[DFT-LDA] beta-H2CdO2, two-dimensional structure, 3 layers: cleaving energy = 0.86 J m-2
[MACE-MPA-0 (machine-learned potential)] BaSr2Sn3O9 in P-3m1: lowest zone-centre optic mode frequency (negative when imaginary) = -122.9 cm^-1
[DFT-LDA] graphite (C) in P6_3/mmc, two-dimensional structure, 2 layers: cleaving energy = 0.15 J m-2
[MACE-MPA-0 (machine-learned potential)] NiAs-type LaI: stiffness matrix element C44 = 38.66 GPa, Voigt-Reuss-Hill Poisson ratio ν_VRH = 0.245, longitudinal wave speed cL in a polycrystal = 3.661 km/s, aggregate shear-wave velocity VS = 2.126 km/s, Debye temperature from elastic constants = 218.1 K
[r2SCAN meta-GGA] K3SbTe4 in I-43m: E_form = -0.82 eV/atom
[SevenNet-0 (machine-learned potential)] ceria (CeO2) in Fm-3m, +2% uniaxial strain along [111]: atomic volume = 13.7 Å³ per atom; vs experimental value: unstrained CeO2 (Fm-3m): volume 13.19 Å³/atom (295 K, diffraction)
[r2SCAN meta-GGA] CaMgSn2N4 in R-3m: atomic volume = 12.1 Å³ per atom
[r2SCAN meta-GGA] KHSO4 in P2_12_12_1: E_form = -1.66 eV/atom; vs experimental value: KHSO4 (Pbca): formation enthalpy -1160.6 kJ/mol (298.15 K)
[PBE+D3(BJ)] 1T-TiSe2 in P-3m1, sheet, 1 layer: cleaving energy = 0.56 J m-2
[a relaxation time of 10 fs in r2SCAN with spin-orbit coupling] GaGeTe in R-3m, temperature: 600, doping: 20: (S²σ)_max for electron doping (CRTA, τ = 10 fs, T = 600 K) = 34.6 μW/(cm K²), p-type PF_max (600 K, τ = 10 fs) = 8.5 μW/(cm K²)
[DFT (PBEsol)] CuSe in F-43m: E_form = -0.10 eV/atom; vs experimental value: CuSe (P63/mmc): formation enthalpy -39.5 kJ/mol (298 K)
[PET-OMAD-S (machine-learned potential)] NbVN2 in P-6m2: stiffness matrix element C44 = 199.9 GPa, Voigt-Reuss-Hill Poisson ratio ν_VRH = 0.220, longitudinal wave speed cL in a polycrystal = 8.862 km/s, aggregate shear-wave velocity VS = 5.312 km/s, Debye temperature from elastic constants = 823.9 K
[diffusion Monte Carlo on cohesion (with LDA's fixed nodes, against r2SCAN+rVV10)] CsK2Sb in Fm-3m: DMC correction to E_coh = -0.11 eV/atom
[r2SCAN+U] Ba2MnFeO6 in Cc: volumetric mass density = 6.14 g/cm3, energy relative to competing phases = 30 meV per atom
[r2SCAN meta-GGA] SrEuCrNbO6 in F-43m: atomic volume = 12.2 Å³ per atom
[DFT (PBEsol)] Heusler LiAg2In: ρ(300 K) for 8 nm × 8 nm wire = 18.8 uOhm cm
[r2SCAN+U] MnP2O5F2 in C2: maximum local magnetic moment = 4.20 μ_B, magnetisation μ0M = 0.00 T, energy of the lowest non-ferromagnetic order relative to the ferromagnetic state = -2 meV per magnetic atom
[r2SCAN meta-GGA] TiVC2 in P4/mmm (remark: without LO-TO splitting): highest optical phonon frequency at Γ = 683 cm^-1
[DFT (PBE)] In6AlGaN8 in Pm: ΔE_mix vs. Pm In3GaN4 and Pm In3AlN4 = 0.444 meV per atom
[r2SCAN meta-GGA] CeCo3Al6 in Cmcm: volumetric mass density = 5.19 g/cm3, energy relative to competing phases = 47 meV per atom, E_coh per atom = 4.43 eV/atom, total DOS at the Fermi energy = 0.41 per eV per atom
[PET-OMAD-S (machine-learned potential)] In6Al5GaP10As2 in P1: longitudinal wave speed cL in a polycrystal = 5.341 km/s, aggregate shear-wave velocity VS = 2.887 km/s, Debye temperature from elastic constants = 336.6 K
[r2SCAN with the coupling to phonons] Ti4ON3 in R-3m: r2SCAN Sommerfeld coefficient = 15.62 mJ/(mol K²)
[DFT (PBE)] Nb5Pt6Sn6 in C222: volumetric mass density = 10.48 g/cm3, energy relative to competing phases = 40 meV per atom, E_coh per atom = 5.58 eV/atom, total DOS at the Fermi energy = 0.62 per eV per atom
[HSE06 hybrid DFT] Na2TiO3 in C2/c: calculated band gap = 5.40 eV